DFT results

r²SCAN+rVV10 and r²SCAN run on TcO3F (P21/c) finished: wavenumber ν̃ of the most intense IR line = 886 1/cm, integrated IR intensity (strongest peak) = 733 km/mol, IR intensity summed over all modes = 2141 km/mol, max. polar LO freq. = 1028 1/cm
DFT-r2SCAN run on AgTiS2 (R-3m) finished: C_abs/V of a small sphere in water (400–700 nm) = 16 μm²/μm³, C_abs/V of a small sphere in water (700–1350 nm) = 11 μm²/μm³
r²SCAN+D3(BJ) run on BaPdIn (P-62m), (10-10) surface, 20.1 Å film (remark: doubtful: it includes the strain energy of another functional's geometry) finished: surface energy γ = 0.78 J m⁻²
r²SCAN+U run on Mg7FeSi4O16 (P-1), at 300 K finished: κ_lat (a axis) = 10 W m-1 K-1, lattice thermal conductivity along the b axis = 9.3 W m-1 K-1, lattice thermal conductivity along the c axis = 4.6 W m-1 K-1
r²SCAN+rVV10 run on ordered TlBr0.75Cl0.25 (P2/c) finished: electric field gradient Vzz at Cl = 0.23 ×10²¹ V/m², (Vxx − Vyy)/Vzz at the Cl site = 0.16, Cl quadrupolar coupling magnitude = 0.455 MHz, max. NQR freq. (Cl) = 0.229 MHz
DFT-r2SCAN run on MgNb2Ir3 (P4/mmm) finished: electric field gradient Vzz at Mg = 0.08 ×10²¹ V/m², (Vxx − Vyy)/Vzz at the Mg site = 0.00, Mg quadrupolar coupling magnitude = 0.374 MHz, max. NQR freq. (Mg) = 0.112 MHz, (Vxx − Vyy)/Vzz at the Nb site = 0.00
DFT-PBEsol run on CdHgSe2 (P3m1), 4 + 4 superlattice finished: calculated E_gap = 0.00 eV
an optimally tuned hybrid with spin-orbit coupling run on Pb3BiV3O12 (Cc), single point on the r2SCAN geometry finished: calculated Eg (direct) = 3.95 eV
DFT-r2SCAN run on KTe3O6F (R-3) finished: calculated E_gap = 3.68 eV
r²SCAN+U run on CdNi4O8 (R-3m) finished: θCW = -64 K
r²SCAN shifted to the HSE06 gap run on Ca5As4P4 (C2/m) finished: long-wavelength refractive index = 2.97, high-frequency relative permittivity = 8.81, real part of the complex refractive index at 589 nm = 3.57, optical birefringence (λ → ∞) = 0.181, birefringence value (Δn) at λ = 589 nm = 0.269, direct optical absorption onset E_onset at 1 μm⁻¹ = 2.11 eV
DFT-r2SCAN run on Sc3Ru3Ge2B (P-62m) finished: Ru quadrupolar coupling magnitude = 54.4 MHz, max. NQR freq. (Ru) = 15.0 MHz, electric field gradient Vzz at Ge = 9.57 ×10²¹ V/m², (Vxx − Vyy)/Vzz at the Ge site = 0.00, Ge quadrupolar coupling magnitude = 45.3 MHz, max. NQR freq. (Ge) = 7.56 MHz
DFT-r2SCAN run on Sr2Pt4InSn3 (P-4m2) finished: occupation n_5d per Pt atom = 9.2, barycentre of the filled part of the Pt 5d band referenced to the Fermi energy = -3.32 eV, occupation n_5s per In atom = 1.3, barycentre of the filled part of the In 5s band referenced to the Fermi energy = -5.78 eV, occupation n_5p per In atom = 2.2, barycentre of the filled part of the In 5p band referenced to the Fermi energy = -3.23 eV
DFT-r2SCAN run on Pt3Ga2As (Cmcm) finished: occupation n_4s per As atom = 1.7, barycentre of the filled part of the As 4s band referenced to the Fermi energy = -11.77 eV, occupation n_4p per As atom = 3.4, barycentre of the filled part of the As 4p band referenced to the Fermi energy = -4.65 eV
r²SCAN+rVV10 run on BaZr4S8 (R-3m) finished: free-carrier plasma frequency = 2.67 eV, √⟨v_F²⟩ = 4.41 ×10⁵ m/s, ρ0λ product = 31.4 ×10⁻¹⁶ Ω m², smallest principal plasma frequency = 0.71 eV, largest principal plasma frequency = 3.23 eV, figure of merit ρλ along the optimal transport axis = 21.5 ×10⁻¹⁶ Ω m²
r²SCAN+rVV10 run on Ba2HfSe2S2 (I4/mmm) finished: electron effective mass = 0.29 m_0
CHGNet 0.3.0 (machine-learned potential) run on Co3Al2Ge2 (Immm), (100) in-plane biaxial strain of +0.5% finished: lowest Γ-point phonon frequency excluding acoustic modes (imaginary reported as negative) = 56.56 1/cm
DFT-r2SCAN run on PtAgZn2 (Fm-3m) finished: g(EF) = 0.28 per eV per atom
r²SCAN+U run on HfV2O6 (C2/m), at 300 kelvin finished: lattice thermal conductivity = 7.1 W m-1 K-1, κL (isotopically pure) = 7.1 W m-1 K-1, lattice thermal conductivity at a crystallite size of 100 nm = 4.7 W m-1 K-1, thermal diffusivity due to phonons = 3.2 mm²/s, volumetric heat capacity at constant volume = 2.24 MJ/(m³ K), mode-heat-capacity-weighted average anharmonic linewidth as a percentage of frequency = 2.3
DFT-r2SCAN run on Ca2AgSn (P4/mmm) finished: shear modulus = 25.3 GPa, Young's modulus = 63.5 GPa, Poisson's coefficient ν = 0.25, theoretical density = 4.79 g/cm3, incompressibility K = 43.1 GPa, universal anisotropy index A^U = 0.66
DFT-HSE06 run on NaBa4Ta3O12 (Im-3m) finished: formation energy per atom = -2.99 eV atom⁻¹
r²SCAN+U run on CoFeF5 (Immm) finished: mean Co spin magnetic moment including the spin polarization it induces = 3 μ_B, mean Fe spin magnetic moment including the spin polarization it induces = 5 μ_B
PBEsol+D3(BJ) run on C22H12S4 (P-1) (remark: doubtful: it includes the strain energy of another functional's geometry) finished: formation energy per atom = 0.06 eV atom⁻¹
mBEEF run on Cu3Au-type Pt3Pb finished: volume per atom = 16.5 Å³ per atom [experiment: volume = 16.71 Å³/atom (diffraction)]